As measured, LaSi (Pnma) has a linear thermal expansion coefficient of 8.3 10⁻⁶/K (293 to 793 K). At the PET-OMAD-S (machine-learned potential) level, FeB-type lanthanum monosilicide (LaSi) (space group Pnma, orthorhombic) shows a lowest optical phonon frequency at Γ (imaginary shown as negative) of 81.50 1/cm, a mean linear thermal expansivity at 300 K of 12.60 10⁻⁶/K, a Grüneisen parameter at 300 K of 1.573, a Cp at 300 K of 47.90 J/(mol K) and a third-law entropy at 298.15 K of 70.60 J/(mol K).
According to r2SCAN+rVV10, trigonal GeSiAsP (space group P3m1, trigonal) has a Cv(50 K) of 19.2 J/(mol K), a Cv(100 K) of 44.8 J/(mol K), a Cv(200 K) of 75.2 J/(mol K), a Cv(298 K) of 86.8 J/(mol K), a Cv(600 K) of 96.0 J/(mol K) and a Cv(1000 K) of 98.4 J/(mol K).
At the PBEsol+DMFT level, cubic HfTi3P4 (space group Pm-3m, cubic) (with the lattice vectors of HfZr3P4) shows an electronic heat capacity coefficient of 18.312 mJ/(mol K²).
At the PBEsol+DMFT level, tetragonal LaRuSn (space group P4/nmm, tetragonal) shows an electronic heat capacity coefficient of 6.933 mJ/(mol K²).
At the r²SCAN level, rhombohedral LaNi2Rh (space group R-3m, rhombohedral) shows an energy above hull (E_hull) of 81 meV/atom, a cohesive energy per atom of 5.03 eV/atom, a DOS at EF of 0.70 per eV per atom, a band value of the electronic specific heat coefficient of 6.56 mJ/(mol K²) and a calculated density of 9.26 g/cc.
According to r²SCAN, cubic Sc3GaN (space group Pm-3m, cubic) has an energy above hull (E_hull) of 0.0 meV/atom, a cohesive energy per atom of 5.23 eV/atom, a DOS at EF of 0.44 per eV per atom, a band value of the electronic specific heat coefficient of 5.15 mJ/(mol K²) and a calculated density of 4.35 g/cc.
According to PBEsol+DMFT, tetragonal LaNi2SnP (space group P4/nmm, tetragonal) has an electronic heat capacity coefficient of 7.885 mJ/(mol K²).
At the PBEsol+DMFT level, FeRh2S4 (space group P-1) (+1% uniaxial strain along [001]) shows an electronic heat capacity coefficient of 21.007 mJ/(mol K²).
According to r²SCAN, rhombohedral K2Cu2OsO6 (space group R-3m, rhombohedral) has an energy above hull (E_hull) of 78 meV/atom, a cohesive energy per atom of 4.35 eV/atom, a DOS at EF of 0.05 per eV per atom, a band value of the electronic specific heat coefficient of 1.4 mJ/(mol K²), a calculated density of 5.33 g/cc and a formation energy per atom including spin-orbit coupling of -1.204 eV/atom.
According to r²SCAN, Mn6Co5Ir (space group Immm) has an energy above hull (E_hull) of 64 meV/atom, a cohesive energy per atom of 4.35 eV/atom, a DOS at EF of 0.71 per eV per atom, a band value of the electronic specific heat coefficient of 20.2 mJ/(mol K²), a calculated density of 9.47 g/cc and a formation energy per atom including spin-orbit coupling of -0.174 eV/atom.
At the r2SCAN+rVV10 level, orthorhombic KPa2S5 (space group Immm, orthorhombic) shows an energy above hull (E_hull) of 39 meV/atom, a cohesive energy per atom of 5.60 eV/atom, a DOS at EF of 0.28 per eV per atom, a band value of the electronic specific heat coefficient of 5.36 mJ/(mol K²), a calculated density of 5.54 g/cc and a formation energy per atom including spin-orbit coupling of -1.862 eV/atom.
At the PBEsol level, CdAs2 (space group I4122) shows a mean linear thermal expansivity at 300 K of 7.624 10⁻⁶/K, a Grüneisen parameter at 300 K of 0.625, a Cp at 300 K of 71.70 J/(mol K) and a third-law entropy at 298.15 K of 119.37 J/(mol K).
At the PBEsol+DMFT level, Ta2V2GeSi (space group P4mm) shows an electronic heat capacity coefficient of 7.818 mJ/(mol K²).
At the r2SCAN+rVV10 level, La2NiBeI (space group P-6m2) shows an energy above hull (E_hull) of 0.0 meV/atom, a cohesive energy per atom of 4.46 eV/atom, a DOS at EF of 0.52 per eV per atom, a band value of the electronic specific heat coefficient of 6.15 mJ/(mol K²), a calculated density of 6.17 g/cc and a formation energy per atom including spin-orbit coupling of -0.713 eV/atom.
According to r²SCAN, orthorhombic CdZnS2 (space group Pna21, orthorhombic) has a Cv(50 K) of 29.6 J/(mol K), a Cv(100 K) of 56.0 J/(mol K), a Cv(200 K) of 82.8 J/(mol K), a Cv(298 K) of 91.2 J/(mol K), a Cv(600 K) of 97.6 J/(mol K) and a Cv(1000 K) of 98.8 J/(mol K).
According to r²SCAN, tetragonal ScZr2Zn2 (space group P4/mbm, tetragonal) has an energy above hull (E_hull) of 75 meV/atom, a cohesive energy per atom of 3.89 eV/atom, a DOS at EF of 0.97 per eV per atom, a band value of the electronic specific heat coefficient of 11.40 mJ/(mol K²) and a calculated density of 5.98 g/cc.
At the PBEsol+DMFT level, Zr2Ti2BiSb (space group I4mm) shows an electronic heat capacity coefficient of 10.578 mJ/(mol K²).
According to PBEsol+DMFT, VWSe3Te (space group P3m1) has an electronic heat capacity coefficient of 21.060 mJ/(mol K²).
According to r²SCAN, tetragonal CuAgGa4 (space group P4/mmm, tetragonal) has an energy above hull (E_hull) of 35 meV/atom, a cohesive energy per atom of 3.04 eV/atom, a DOS at EF of 0.27 per eV per atom, a band value of the electronic specific heat coefficient of 3.90 mJ/(mol K²) and a calculated density of 7.13 g/cc.
In experiments on ZrRe2 (P63/mmc), the Sommerfeld coefficient is 12.9 mJ/(mol K²) (at low temperatures, from the heat capacity, on a polycrystal). At the PBEsol + SOC level, hexagonal ZrRe2 (space group P63/mmc, hexagonal) shows a superconducting energy gap of 1.3 meV, a relative spread of the superconducting gap of 25 %, a London penetration length of 83 nm, a SC coherence length (ξ) of 23 nm, a phonon-enhanced Sommerfeld coefficient of 13 mJ/(K² mol of formula units) and a density of states at the Fermi level for both spins of 0.98 per eV per atom.
According to r²SCAN, tetragonal Nb2CrPd9 (space group P4/mmm, tetragonal) has an energy above hull (E_hull) of 18 meV/atom, a cohesive energy per atom of 4.78 eV/atom, a DOS at EF of 0.28 per eV per atom, a band value of the electronic specific heat coefficient of 7.9 mJ/(mol K²) and a calculated density of 10.89 g/cc.
At the r²SCAN level, orthorhombic Sr4CuAu3 (space group Pmm2, orthorhombic) shows an energy above hull (E_hull) of 16 meV/atom, a cohesive energy per atom of 3.29 eV/atom, a DOS at EF of 0.59 per eV per atom, a band value of the electronic specific heat coefficient of 11.04 mJ/(mol K²), a calculated density of 7.14 g/cc and a formation energy per atom including spin-orbit coupling of -0.629 eV/atom.
At the r²SCAN level, YScPt2 (space group P21/m) shows an energy above hull (E_hull) of 49 meV/atom, a cohesive energy per atom of 6.17 eV/atom, a DOS at EF of 0.54 per eV per atom, a band value of the electronic specific heat coefficient of 5.08 mJ/(mol K²), a calculated density of 10.97 g/cc and a formation energy per atom including spin-orbit coupling of -1.264 eV/atom.
At the r2SCAN+U level, orthorhombic SnTaV2O8 (space group Cmmm, orthorhombic) shows an energy above hull (E_hull) of 49 meV/atom, a DOS at EF of 0.13 per eV per atom, a band value of the electronic specific heat coefficient of 3.7 mJ/(mol K²), a calculated density of 6.66 g/cc and a formation energy per atom including spin-orbit coupling of -2.535 eV/atom.